Calculated properties

| Formula | Symmetry | Case | Method | Remark | Result | experimental value |
|---|---|---|---|---|---|---|
| cubic MgPd2Cu | Fm-3m, No. 225 | - | r2SCAN | - | unscreened plasma energy of free electrons 5.76 eV; lowest plasmon 15.60 eV; plasmonic quality −ε1/ε2 at 633 nm 0.65; sunlight absorbed by an opaque piece 35 %; daylight through a 10 nm film 31 %; mean interband ε2 from 800 to 2500 nm 28 | - |
| baddeleyite-type TaNO | - | at 10 gigapascals | r2SCAN+SOC | - | mean electron mass 0.81 electron masses | - |
| monoclinic BiRuSe | P2_1/c, No. 14 | substitutional N impurity at the Se site (N_Se) | r2SCAN with HSE06 band edges | - | transition level above valence band (+1/0) 0.58 eV; transition level below conduction band (+1/0) 0.36 eV; transition level above valence band (0/-1) 0.65 eV; transition level below conduction band (0/-1) 0.29 eV | - |
| monoclinic Sr6Sc2Al4O15 | C2, No. 5 | (201) face, a half-occupied layer of SrO termination above SrAlO, from the bulk band edges | r2SCAN | - | surface electron affinity 0.30 eV | - |
| orthorhombic Ag2Au6Ge | Cmmm, No. 65 | - | r2SCAN | - | nearest neighbours (Au–Ge) 2.69 Å; nearest neighbours (Au–Au) 2.74 Å; nearest neighbours (Ag–Ag) 2.84 Å | - |
| monoclinic LiFeAs2O7 | C2, No. 5 | - | r2SCAN+U | - | vibrational free energy (50 K) 75 meV/atom; vibrational free energy (100 K) 73 meV/atom; vibrational free energy (200 K) 64 meV/atom; vibrational free energy (298 K) 48 meV/atom; vibrational free energy (600 K) -36 meV/atom; vibrational free energy (1000 K) -201 meV/atom | - |
| orthorhombic SrZn5 | Pnma, No. 62 | - | r2SCAN | - | states at the Fermi level per eV per atom of its element (Sr 4d) 0.76; states at the Fermi level per eV per atom of its element (Zn 3d) 0.007 | - |
| monoclinic Ba2MnSi2O7 | C2/c, No. 15 | - | r2SCAN+U | - | shear modulus 30.5 GPa; Young's modulus 81.0 GPa; Poisson ratio 0.33; density 4.50 g/cm³; hydrostatic bulk modulus 76.0 GPa; universal anisotropy index 0.74 | - |
| tetragonal Rb2MnI2Cl4 | I4/mmm, No. 139 | - | r2SCAN+U+rVV10 | - | field gradient Vzz (Cl) 14.4 ×10²¹ V/m²; field gradient's asymmetry (Cl) 0.08; quadrupole coupling size (Cl) 28.5 MHz; highest NQR line (Cl) 14.3 MHz | - |
| orthorhombic yttrium metaborate (YB3O6) | Ibam, No. 72 | substitutional N impurity at the O site (N_O), 16k position, fractional coordinates 0.15, 0.4, 0.15 | r2SCAN with HSE06 band edges | - | transition level above valence band (0/-1) 2.83 eV; transition level below conduction band (0/-1) 4.10 eV | - |
| C14H12O8S4 | P-1 | - | HSE06+D3 | - | lattice constant a 6.842 Å; lattice constant b 7.992 Å; lattice constant c 8.450 Å; density 1.657 g/cm³; mean distance to the nearest neighbour 1.247 Å; shortest distance from C to its first shell of neighbours 1.086 Å | a = 6.867, b = 7.878, c = 8.434 Å (single crystal, 100 K, single-crystal X-ray diffraction, on the paper's own axes) |
| AgMgGaF6 | P-31c | Ga on Mg's site, in the growth that favours it most | r2SCAN with HSE06 band edges | - | formation energy with Fermi level at valence band top (charge -1) 6.56 eV | - |
| Co3(SeO3)3·H2O | P-1 | - | r2SCAN+U shifted to the HSE06 gap | - | onset of direct absorption at 1 per μm 4.56 eV; theoretical onset above band gap 0.25 eV; onset of direct absorption at 10 per μm 5.54 eV; direct absorption at 589 nm 0.00 per μm; efficiency of an ideal solar cell 0.5 μm thick by direct absorption 0.0 % | - |
| trigonal BaLaPd2Sb2 | P-3m1, No. 164 | - | PBEsol | - | elastic constant C33 83.04 GPa; elastic constant C44 28.80 GPa; Poisson's ratio (Hill average) 0.339; longitudinal speed of sound in a polycrystal 3.711 km/s; transverse speed of sound in a polycrystal 1.830 km/s; elastic Debye temperature 204.3 K | - |
| La4Y3ScTe8 | R-3m | - | r2SCAN+rVV10 | - | theoretical band gap with spin-orbit coupling 0.00 eV | - |
| monoclinic chromyl fluoride (CrO2F2) | P2_1/c, No. 14 | (001) face, F termination above O, from the bulk band edges | HSE06 | - | surface ionization energy 10.24 eV | - |
| tetragonal TiRhIrGa | I-4m2, No. 119 | - | r2SCAN | metallic, and in good metals electrons carry most of the heat | electronic thermal conductivity by Wiedemann Franz at 300 K 37 W/(m K); bulk over shear modulus 2.18; longitudinal sound speed 5.60 km/s; transverse sound speed 2.99 km/s; mean sound speed 3.34 km/s; Debye temperature 411 K; minimum lattice thermal conductivity 1.1 W/(m K) | - |
| monoclinic BaBiAs | P2_1/m, No. 11 | - | r2SCAN+rVV10 | - | states at the Fermi level 0.37 per eV per atom | - |
| orthorhombic In5GaP5Sb | Pmm2, No. 25 | - | TPSS | doubtful: it includes the strain energy of another functional's geometry | energy of formation -0.17 eV per atom | - |
| Sn2AsTe | R-3m | - | LDA | doubtful | mean Fermi velocity 7.026 10⁵ m/s | - |
| tetragonal V4O5 | I4/m, No. 87 | - | r2SCAN | - | bulk modulus 191 GPa | - |
| HfZrNbPd | P4mm | - | r2SCAN | - | width of hyperbolic range 0.00 eV; mean interband ε2 from 800 to 2500 nm 49 | - |
| orthorhombic YCuZrS4 | Imma, No. 74 | - | r2SCAN | - | energy of formation -1.68 eV per atom | - |
| monoclinic Mg2Pt2Zn3 | C2/m, No. 12 | - | r2SCAN | - | permittivity at 633 nm (ε1) -16; permittivity at 633 nm (ε2) 9.9 | - |